Calculated properties

At the r2SCAN level, HfNi<sub>2</sub>Zn<sub>3</sub> [P6/mmm] shows a resistivity times mean free path along worst axis of 12.4 ×10⁻¹⁶ Ω m². According to PBEsol, CuAl<sub>7</sub>Ti<sub>8</sub>N<sub>16</sub> [P-1] has a volume of 8.9 Å³/atom. As measured, NiSb2O6 (P42/mnm) has an ordered moment of 1.6 μB (for Ni, 1.5 K, neutron powder diffraction). According to HSE06, trirutile-type NiSb<sub>2</sub>O<sub>6</sub> has a sizes of the largest moments within atomic spheres (Ni) of 1.73 μB. At the HSE06 level, Cs<sub>2</sub>KMnF<sub>6</sub> [I4/mmm] shows a calculated band gap of 3.58 eV. At the r2SCAN level, Ba<sub>6</sub>Ca<sub>5</sub>Au<sub>4</sub>Si<sub>2</sub> [Amm2] (no spin) shows a density of 5.27 g/cm³, a cohesive energy of 3.20 eV/atom and a states at Fermi level of 0.399 per eV per atom. According to r2SCAN, Ni<sub>6</sub>Pd<sub>2</sub>Pt [P4<sub>2</sub>/mnm] has a magnetisation of 0.62 T and a spin polarisation at Fermi level of -65 %. At the r2SCAN level, Ag5CuF6 [P-1] shows a field gradient Vzz (Cu) of -20.8 ×10²¹ V/m², a field gradient's asymmetry (Cu) of 0.32, a quadrupole coupling size (Cu) of 111 MHz and a highest NQR line (Cu) of 56.2 MHz. At the r2SCAN level, Mg<sub>2</sub>GeS<sub>4</sub> [Pnma] shows an isochoric specific heat at 298 K of 0.620 J/(g K). According to r²SCAN+rVV10, SrYAuTe<sub>2</sub>S [Cmcm] has a mean Bader charge (Sr) of 1.50 e, a mean Bader charge (Y) of 1.91 e, a mean Bader charge (Au) of -0.28 e, a mean Bader charge (Te) of -1.02 e and a mean Bader charge (S) of -1.10 e. At the r2SCAN level, MoP [P-6m2] (+1% biaxial strain in the (11-20) plane) shows a lowest optical phonon at the zone centre (negative if imaginary) of 387.1 cm⁻¹, an electron-phonon coupling constant λ of 0.289 and an electrons' mean free path at 300 K of 10.16 nm. At the r²SCAN+rVV10 level, C<sub>13</sub>H<sub>14</sub>O<sub>3</sub>S [P-1] shows a volume of 9.3 Å³/atom. According to r²SCAN+U, BaNiP<sub>2</sub>O<sub>7</sub> [P-1] (at 300 K) has a frequency below which heat is carried (50%) of 50 cm-1 and a frequency below which heat is carried (90%) of 176 cm-1. At the r²SCAN+U level, CrVAsO<sub>6</sub> [P4<sub>2</sub>nm] (at 600 K) shows a frequency below which heat is carried (50%) of 102 cm-1 and a frequency below which heat is carried (90%) of 288 cm-1. According to DD-RSH-CAM, an Y<sub>C</sub> center in 4H-SiC [P6<sub>3</sub>mc] (site 2a at 0 0 0.19) (remark: further charges may be stable) has a transition level above valence band (+3/+2) of 1.34 eV, a transition level below conduction band (+3/+2) of 2.01 eV, a transition level above valence band (+2/+1) of 2.10 eV, a transition level below conduction band (+2/+1) of 1.26 eV, a transition level above valence band (+1/-1) of 2.70 eV and a transition level below conduction band (+1/-1) of 0.66 eV. At the r2SCAN level, HfZrPd<sub>2</sub>Ag<sub>2</sub>In<sub>2</sub> [P-4m2] shows a wavelength (dip in reflectance) of 420 nm and a reflectance (dip in reflectance) of 36 %. According to r2SCAN, ScTaB4 [P6/mmm] has a volume of 9.4 Å³/atom.